{"compound": "Cs2KNiF6", "space_group": "I4/mmm", "method": "r²SCAN+U", "formation energy per atom [eV atom⁻¹]": -2.67}
{"compound": "Ti2NiBe3", "space_group": "R-3m", "method": "r2SCAN", "formation energy per atom [eV atom⁻¹]": -0.32}
{"compound": "ordered Mg1.5Zn0.5Au", "space_group": "P4/mmm", "method": "r2SCAN", "formation energy per atom [eV atom⁻¹]": -0.44}
{"compound": "Zr6TaZn5", "space_group": "Immm", "method": "r2SCAN", "formation energy per atom [eV atom⁻¹]": -0.22}
{"compound": "V5Ge2As", "space_group": "I4/mcm", "method": "r2SCAN", "formation energy per atom [eV atom⁻¹]": -0.39}
{"compound": "Fe2Zn5", "space_group": "P3m1", "method": "r2SCAN", "formation energy per atom [eV atom⁻¹]": -0.01}
{"compound": "CdFe(SO4)2", "space_group": "C2/m", "method": "r²SCAN+U", "formation energy per atom [eV atom⁻¹]": -1.64}
{"compound": "BaCu14O8", "space_group": "P3121", "method": "r²SCANh", "formation energy per atom [eV atom⁻¹]": -0.71}
{"compound": "RhPt14Sb", "space_group": "Cmmm", "method": "r2SCAN", "formation energy per atom [eV atom⁻¹]": -0.05}
{"compound": "Ca2CoOsO6", "space_group": "I4/m", "method": "AM05", "remark": "doubtful: it includes the strain energy of another functional's geometry", "formation energy per atom [eV atom⁻¹]": -1.75}
{"compound": "Rb2ThAu6", "space_group": "P1", "system": "NSP calculation", "method": "r²SCAN+rVV10", "formation energy per atom [eV atom⁻¹]": -0.31}
{"compound": "ScNb3Zr2", "space_group": "P-62m", "method": "r²SCAN+SOC", "formation energy per atom [eV atom⁻¹]": 0.23}
{"compound": "BiSb3Nb4O16", "space_group": "P1", "method": "PBEsol", "remark": "doubtful: the cell isn't fully relaxed", "formation energy per atom [eV atom⁻¹]": -2.15}
{"compound": "CH3ClN4O4", "space_group": "P21/c", "method": "r²SCAN+rVV10", "formation energy per atom [eV atom⁻¹]": -0.06}
{"compound": "ordered Mg0.25Zn0.75Se0.5Te0.5", "space_group": "Amm2", "method": "r2SCAN", "formation energy per atom [eV atom⁻¹]": -0.81}
{"compound": "V4MoS8", "space_group": "P63/mmc", "method": "r2SCAN", "formation energy per atom [eV atom⁻¹]": -1.05}
{"compound": "Ce6Ga2ON", "space_group": "Fm-3m", "method": "HSE06", "remark": "doubtful", "formation energy per atom [eV atom⁻¹]": -1.64}
{"compound": "Ti5Cr", "space_group": "Cmmm", "method": "SevenNet-0 (machine-learned potential)", "formation energy per atom [eV atom⁻¹]": -0.02}
{"compound": "AcInTe2", "space_group": "R-3m", "method": "r²SCAN+rVV10", "formation energy per atom [eV atom⁻¹]": -1.22}
{"compound": "Rb2GaCrF6", "space_group": "Fm-3m", "method": "r²SCAN+U", "formation energy per atom [eV atom⁻¹]": -2.81}
{"compound": "ZrNiCuAl", "space_group": "F-43m", "method": "r²SCAN-L", "formation energy per atom [eV atom⁻¹]": -0.50}
{"compound": "Gd5Pt2In4", "space_group": "Pbam", "method": "r2SCAN", "formation energy per atom [eV atom⁻¹]": -0.90}
{"compound": "Sc2GeS5", "space_group": "P-1", "method": "r²SCAN+rVV10", "formation energy per atom [eV atom⁻¹]": -1.48}
{"compound": "TiCu5", "space_group": "F-43m", "method": "r2SCAN", "formation energy per atom [eV atom⁻¹]": -0.02}
{"compound": "Gd2H4S", "space_group": "R-3m", "method": "r²SCAN+rVV10", "formation energy per atom [eV atom⁻¹]": -1.19}
{"compound": "Ru3P2", "space_group": "P-3m1", "method": "rSCAN", "remark": "doubtful: it includes the strain energy of another functional's geometry", "formation energy per atom [eV atom⁻¹]": -0.55}
{"compound": "AgCd3", "space_group": "P63/mmc", "method": "r2SCAN", "formation energy per atom [eV atom⁻¹]": -0.05}
{"compound": "MnCu14Ge", "space_group": "P4/mmm", "method": "LDA", "remark": "doubtful: it includes the strain energy of another functional's geometry", "formation energy per atom [eV atom⁻¹]": 0.08}
{"compound": "HfAuSn", "space_group": "F-43m", "method": "HSE06", "formation energy per atom [eV atom⁻¹]": -0.27}
{"compound": "MnGe2", "space_group": "I4/mcm", "method": "LDA", "remark": "doubtful", "formation energy per atom [eV atom⁻¹]": -0.11}
{"compound": "IrGe", "space_group": "Pnma", "method": "HSE06", "formation energy per atom [eV atom⁻¹]": -0.45, "lab value": "formation enthalpy = -66.2 kJ/mol, or -0.343 eV per atom (by direct synthesis calorimetry)"}
{"compound": "ordered FeRh2In0.5Ga0.5", "space_group": "P4/mmm", "method": "LDA", "formation energy per atom [eV atom⁻¹]": -0.28}